Simulation summary

Within r2SCAN, the 119Sn Mössbauer parameters of La4SnSi (P2_1/m, monoclinic) is found to have a tin isomer shift referenced to SnO2 or CaSnO3 of 1.84 mm/s. Within r2SCAN, Sc6CoTe2 (P-62m, hexagonal) is found to have a logarithmic volume derivative of the magnetic moment of 2.29 and a B of 73.1 GPa. Ba2MgP2 (Cmc2_1, orthorhombic) was studied in HSE06, where its calculated Eg equals 1.56 eV. Within r2SCAN, Au2Cu3InSn6 (Cm, monoclinic) is found to have a density of states N(E) averaged over approximately EF ± 0.4 eV of 0.340 states/eV per atom. pyrite-type nickel disulfide was studied in PBE+D3 (remark: D3 may have made this false), where its formation energy from the elements equals -0.37 eV atom⁻¹. Experimentally, NiS2 (Pa-3) has a formation enthalpy of -140 kJ/mol (298 K). Within r2SCAN+SOC, LiTlSnF4 (P2_1/m, monoclinic) is found to have a r2SCAN+SOC band gap of 3.10 eV. Within r2SCAN+rVV10, hexagonal Ni3N (11-21)/tetragonal CuBSe2 (101) (remark: this method failed a lab check: work of separation) is found to have a work per unit area to separate the interface into two free surfaces of 1.78 J m-2. MgPt7Si2 (I4/mmm, tetragonal) was studied in r2SCAN, where its calculated Eg equals 0.00 eV. Within r2SCAN, TaMnIrZn (I-4m2) is found to have a calculated Eg of 0.00 eV. tetragonal WO3 (001) grown on tetragonal Cu2CdSnS4 (001) was studied in r2SCAN+rVV10 with HSE06 band edges, where its valence band step from Cu2CdSnS4 to WO3 equals -2.28 eV and its conduction band step from Cu2CdSnS4 to WO3 equals -1.68 eV. C15 ZrZn2 was studied in r2SCAN, where its colour parameter L* equals 78, its a* value equals 2, its colour coordinate b* equals 10 and its chroma C* equals 10. cesium tetrabromomanganate(II) (Pnma, orthorhombic) was studied in r2SCAN+U+rVV10, where its ⟨μ_spin(Mn)⟩ including induced moments equals 5 Bohr magnetons. CaRh2Ge2 (P4/nmm) was studied in r2SCAN, where its DOS(EF) equals 0.43 per eV per atom. Sc16RuGa6Al8Si (Fm-3m, cubic) was studied in r2SCAN, where its G equals 41.5 GPa and its elastic modulus equals 107 GPa. Within r2SCAN, a TiV2C(021) slab (Cmcm, orthorhombic) (Ti termination above V) is found to have a surface energy of 2.57 J m-2. Within r2SCAN, Sr2GaSn (Amm2, orthorhombic) is found to have a nearest-neighbour Ga–Sn distance of 2.81 Å, a nearest-neighbour Sr–Ga distance of 3.41 Å and a nearest-neighbour Sr–Sn distance of 3.42 Å. Neutral V_Se (site 2 of 2) in BeZnSe2 (Pmc2_1, orthorhombic) (32-atom cell, chemical potentials of the pure elements) was studied in rVV10 (remark: doubtful: it includes the strain energy of another functional's geometry), where its formation energy equals 2.99 eV. Within HSE06, Cu_C in Si2(CN2)N2 (Aea2, orthorhombic) is found to have a zero-phonon line energy E_ZPL for capture of an electron by the defect with charge 0 of 3.51 eV, a ⟨ħω⟩ (e⁻ capture, initial q = 0) of 68 meV and a spectral width of the emission at room temperature (e⁻ capture, initial q = 0) of 0.68 eV. KBiGeS3 (P2_1/m, monoclinic) was studied in r2SCAN shifted to the HSE06 gap+SOC, where its n at 589 nm along the indicatrix axis 36° from the crystallographic c axis equals 2.89, its index of refraction at 53° to the a-axis for a wavelength of 589 nm equals 3.45 and its index of refraction along b at a wavelength of 589 nm equals 4.44. SrZrSi2O7 (P2_1/c, monoclinic) (300 K) was studied in r2SCAN, where its median mean free path of heat carriers equals 44 nm, its thermal-conductivity-weighted median phonon group velocity equals 3.2 km/s and its median τ of heat-carrying phonons equals 11 ps. Within HSE06, Ca4GeSi (R-3m) is found to have a calculated minimum direct band gap of 1.02 eV and a calculated band gap with SOC of 0.99 eV. NiPd2F8 (C2/m, monoclinic) was studied in r2SCAN+U, where its c-axis electron effective mass equals 0.76 m0, its electron effective mass m* parallel to the reciprocal axis a* equals 8.5 m0 and its electron effective mass along [010] equals 41 m0. Within r2SCAN+rVV10, monolayer CdI2 stacked on monolayer HfSe2 is found to have an interface binding energy of 11.3 meV/Å^2, an interlayer distance d of 3.63 Å and an interface dipole of -0.0912 eV. RhGe on Ga2AsSb(001) was studied in r2SCAN with HSE06 band edges (remark: this method failed a lab check: a barrier's change between two contacts on one III–V crystal; this method failed a lab check: a barrier's change between two nitrides or other such compounds on Si or Ge), where its electron barrier height equals 0.24 eV and its hole barrier height equals 0.17 eV. Within r2SCAN with HSE06 band edges, V_F in BaGa(BO3)F2 (P6_3/m, hexagonal) (at the defect's most favorable μ limit) is found to have a formation energy for EF in the middle of the band gap of 0.04 eV. Within r2SCAN, LiPaPt2P2 (P-3m1, trigonal) is found to have a formation energy from the elements of -1.02 eV atom⁻¹. Within r2SCAN, Ca4Cu8SnGeAs6 (I-42m, tetragonal) is found to have a formation energy from the elements of -0.55 eV atom⁻¹. Within PBEsol, Pr2Rh2Cu (Cmce, orthorhombic) is found to have a formation energy from the elements of -0.49 eV atom⁻¹. C11H8N2S (P2_1, monoclinic) was studied in r2SCAN+rVV10, where its atomic volume equals 10.1 Å³/atom. Experiment gives it a volume of 10.68 Å³/atom (150 K, diffraction). Within r2SCAN, Rb3AcNb2O8 (P-3m1) is found to have a ⟨q_Bader⟩(Rb) of 0.87 e, a ⟨q_Bader⟩(Ac) of 2.34 e, a ⟨q_Bader⟩(Nb) of 2.65 e and a ⟨q_Bader⟩(O) of -1.28 e. Within r2SCAN with HSE06 band edges, P_Si in Cu2ZnSiTe3S (Cm, monoclinic) is found to have a spectral width of the emission at room temperature (e⁻ capture, initial q = +1) of 0.25 eV. a NdCuGe2(131) slab (Cmcm, orthorhombic) (Cu termination above Ge) was studied in r2SCAN, where its surface energy equals 0.87 J m-2.